DFT results

[r2SCAN] Aurivillius-phase Bi₂W₂O₉ (#60): vibrational entropy (50 K) = 30 J/(mol K), vibrational entropy (100 K) = 90 J/(mol K), vibrational entropy (200 K) = 202 J/(mol K), vibrational entropy (298 K) = 292 J/(mol K), vibrational entropy (600 K) = 486 J/(mol K), vibrational entropy (1000 K) = 644 J/(mol K)
[r2SCAN] monoclinic ZnMoO₄: isochoric heat capacity (50 K) = 16.2 J/(mol K), isochoric heat capacity (100 K) = 46.2 J/(mol K), isochoric heat capacity (200 K) = 88.8 J/(mol K), isochoric heat capacity (298 K) = 111.6 J/(mol K), isochoric heat capacity (600 K) = 137.4 J/(mol K), isochoric heat capacity (1000 K) = 144.6 J/(mol K)
[r2SCAN, harmonic] cubic ZnSe: vibrational entropy at 298 K by r2SCAN = 72.0 J/(mol K), highest phonon at Γ without the LO shift by r2SCAN = 204 cm⁻¹, most imaginary phonon (negative, or 0 if there is none) by r2SCAN = 0 cm⁻¹, lowest optical phonon at Γ (negative if imaginary) by r2SCAN = 204 cm⁻¹, mean phonon frequency by r2SCAN = 154 cm⁻¹, zero-point energy by r2SCAN = 28.7 meV per atom; vs observed: standard entropy 72.12 J/(mol K) (298 K, from fit to measured heat capacities, calorimetry), highest zone-centre phonon 205 cm⁻¹ (zinc blende, powder, 300 K, Raman scattering)
[r2SCAN+U] orthoferrite SmFeO₃ (#62): isochoric heat capacity (50 K) = 15.0 J/(mol K), isochoric heat capacity (100 K) = 40.5 J/(mol K), isochoric heat capacity (200 K) = 80.5 J/(mol K), isochoric heat capacity (298 K) = 100.0 J/(mol K), isochoric heat capacity (600 K) = 117.5 J/(mol K), isochoric heat capacity (1000 K) = 122.0 J/(mol K)
[r2SCAN] Y5Au4Al (P4/mmm): energy above hull = 44 meV/atom, cohesive energy = 4.61 eV/atom, states at Fermi level = 0.53 per eV per atom, unenhanced Sommerfeld coefficient = 12.5 mJ/(mol K²), density = 9.03 g/cm³, formation energy with spin-orbit coupling = -0.840 eV/atom
[r2SCAN] SrHf₂Pt₂ intermetallic (#139): energy above hull = 67 meV/atom, cohesive energy = 6.09 eV/atom, states at Fermi level = 0.55 per eV per atom, unenhanced Sommerfeld coefficient = 6.45 mJ/(mol K²), density = 11.86 g/cm³, formation energy with spin-orbit coupling = -0.916 eV/atom
[r2SCAN] Eu₃GdAl₈ intermetallic (#160): energy above hull = 6 meV/atom, cohesive energy = 3.74 eV/atom, states at Fermi level = 0.59 per eV per atom, unenhanced Sommerfeld coefficient = 16.7 mJ/(mol K²), density = 5.38 g/cm³
[r2SCAN] niobium nitride (Nb₈N) (#136): energy above hull = 26 meV/atom, cohesive energy = 6.57 eV/atom, states at Fermi level = 0.82 per eV per atom, unenhanced Sommerfeld coefficient = 17.37 mJ/(mol K²), density = 8.36 g/cm³
[r2SCAN+rVV10] Al1 Ge1 Se3 (#162): isochoric heat capacity (50 K) = 35.0 J/(mol K), isochoric heat capacity (100 K) = 75.0 J/(mol K), isochoric heat capacity (200 K) = 106.5 J/(mol K), isochoric heat capacity (298 K) = 116.0 J/(mol K), isochoric heat capacity (600 K) = 122.5 J/(mol K), isochoric heat capacity (1000 K) = 124.0 J/(mol K)
[r2SCAN+rVV10] nickel platinum selenide (NiPt₅Se₁₂) (#12): energy above hull = 13 meV/atom, cohesive energy = 4.19 eV/atom, states at Fermi level = 0.11 per eV per atom, unenhanced Sommerfeld coefficient = 4.7 mJ/(mol K²), density = 8.52 g/cm³, formation energy with spin-orbit coupling = -0.407 eV/atom
[r2SCAN] platinum oxide (Pt₃O₄) (#223): energy above hull = 0.0 meV/atom, cohesive energy = 4.63 eV/atom, states at Fermi level = 0.61 per eV per atom, unenhanced Sommerfeld coefficient = 10.01 mJ/(mol K²), density = 12.32 g/cm³, formation energy with spin-orbit coupling = -0.592 eV/atom; vs observed: Pt3O4 (cubic): density 12.3 g/cm³; Pt3O4 (phase not stated): formation enthalpy -39 kcal/mol (298 K)
[r2SCAN+U+rVV10] cesium manganese chloride (Cs₄Mn₃Cl₁₀) (#139): vibrational entropy (50 K) = 110 J/(mol K), vibrational entropy (100 K) = 289 J/(mol K), vibrational entropy (200 K) = 541 J/(mol K), vibrational entropy (298 K) = 700 J/(mol K), vibrational entropy (600 K) = 991 J/(mol K), vibrational entropy (1000 K) = 1205 J/(mol K)